At the r²SCAN level, Rh2CuSb (Fm-3m) shows a states at Fermi level with spin-orbit coupling of 0.68 per eV per atom. At the r²SCAN level, Fe2WV (P4/mmm) shows a magnetisation of 0.70 T and a spin polarisation at Fermi level of 32 %. At the r2SCAN+rVV10 level, BiTeI (P21/m) shows an energy above hull of 10 meV/atom, a cohesive energy of 2.57 eV/atom, a density of 6.60 g/cm³ and a formation energy with spin-orbit coupling of -0.320 eV/atom. As measured, BiTeI (P3m1) has a density of 6.91 g/cm³ and a formation enthalpy of -82.58 kJ/mol (298 K, EMF data of Aliev and Babanly 2008). At the r²SCAN level, Pd3K2S4 (Fddd) (300 K) shows a lattice thermal conductivity of 1.4 W/(m K), an isotopically pure lattice thermal conductivity of 1.4 W/(m K), a lattice thermal conductivity in 100 nm grains of 1.2 W/(m K), a lattice thermal diffusivity of 0.83 mm²/s, an isochoric heat capacity of 1.63 MJ/(m³ K) and a heat capacity weighted anharmonic linewidth percent of frequency of 3.4. According to r²SCAN, alpha-AgSbS2 (C2/c) (300 K) has a lattice thermal conductivity (a) of 0.88 W/(m K), a lattice thermal conductivity (b) of 0.58 W/(m K) and a lattice thermal conductivity (c) of 0.82 W/(m K). Measurements on AgSbS2 (phase not stated) find a thermal conductivity of 0.5 W/(m K) (298 K). At the r²SCAN level, a BeHg3S4(001) slab (I-42m) shows a surface ionization energy of 5.8 eV. At the HSE06 level, C on O's site in TbPO4 (I41/amd) (remark: further charges may be stable; 4f levels left out) shows a transition level above valence band (+4/+2) of 1.44 eV, a transition level below conduction band (+4/+2) of 6.44 eV, a transition level above valence band (+2/+1) of 1.90 eV, a transition level below conduction band (+2/+1) of 5.98 eV, a transition level above valence band (+1/0) of 2.49 eV and a transition level below conduction band (+1/0) of 5.39 eV. At the r²SCAN level, a dilute Cu dopant in GaOs4NbHf2 (P4/mmm) shows a heat of solution of Cu of 0.95 eV, a heat of solution of Cu at saturation of 1.00 eV, a change of volume by one atom of Cu of -0.6 Å³ and an excess of the heat at saturation over that from the element of 0.05 eV. At the r2SCAN shifted to the HSE06 gap level, AgYCa2S4 (P2/m) shows a refractive index at 589 nm (at 53° from a) of 2.41, a refractive index at 589 nm (along b) of 2.43 and a refractive index at 589 nm (at 33° from c) of 2.47. At the r²SCAN level, Pd4CaP2 (Cmmm) shows an interband ε2 (3 eV) of 10 and an interband ε2 (5 eV) of 4.3. At the PET-OMat-S (machine-learned potential) level, NiIr2La2 (Immm) shows a lowest optical phonon at the zone centre (negative if imaginary) of 60.50 cm⁻¹. According to PBEsol, a Rh3Zr3Hf2(100) slab (Immm) (8.5 Å slab) has a surface energy of 2.2 J/m². According to r²SCAN, the (10-10) surface of Sc5Bi3S (P63/mcm) (ending in Bi over Sc) has a moment within spheres of topmost atoms (Sc) of 0.58 μB. At the r²SCAN level, Pt2Rh2Ca3Ge4 (Immm) shows a plasma frequency of 3.13 eV, a rms Fermi velocity of 4.43 ×10⁵ m/s, a resistivity times mean free path of 24.2 ×10⁻¹⁶ Ω m², a lowest plasma frequency of 2.44 eV, a highest plasma frequency of 3.82 eV and a resistivity times mean free path along best axis of 17.5 ×10⁻¹⁶ Ω m². According to r²SCAN, a neutral Ti vacancy in Ti3ZnO (Cmcm) (site 8f at 0 0.37 0.04, Ti-rich) has a unrelaxed formation energy of 2.62 eV and a change of net moment of 0.0 μB. According to r2SCAN+rVV10 with HSE06 band edges, Heusler Co2MnGe(111) on top of trigonal BaMg2As2(0001) (remark: this method failed a lab check: a barrier's change between two metals on one substrate) has an electron barrier of 0.128 eV and a hole barrier of 1.45 eV. According to r2SCAN+rVV10, GaY4Te2S (P2/m) has an elastic constant (C46) of 21.2 GPa. At the r2SCAN+rVV10 level, tetragonal Sr2ZnN2(001)/trigonal Si3N4(10-10) shows a work of separation of 2.49 J/m², a shortest distance across of 1.64 Å and an interface dipole of -2.06 eV. According to r²SCAN, crystalline W on a-ZrO2 (remark: a learned potential made the glass) has a work function of the parted electrode of 4.826 eV and a unrelaxed work of separation of 2.929 J/m². At the DD-RSH-CAM level, N vacancy in Ti3O3N2 (Cmcm) shows a transition level above valence band (+3/+1) of 2.31 eV and a transition level below conduction band (+3/+1) of 0.93 eV. According to r²SCAN, PdRh2Nb2 (C2/m) has a volume of 16 Å³ per atom. According to r2SCAN+U, Fe3Sr5F19 (Cc) has a mean Bader basin volume (Sr) of 16.6 Å³, a mean Bader basin volume (Fe) of 7.3 Å³ and a mean Bader basin volume (F) of 14.2 Å³. At the r2SCAN+U level, CaCoSe2O8 (R-3) shows an electrons per atom (filled shells, Co 3d) of 7.2, a band centre from the valence band top (filled shells, Co 3d) of -2.18 eV, an electrons per atom (filled shells, Se 4p) of 1.4, a band centre from the valence band top (filled shells, Se 4p) of -6.14 eV, an electrons per atom (filled shells, O 2p) of 4.9 and a band centre from the valence band top (filled shells, O 2p) of -3.07 eV. At the r2SCAN+U level, TiInF6 (P-1) shows a hole mass (at 16° from b) of 11 m_e and a hole mass (at 23° from [10−1]) of 25 m_e.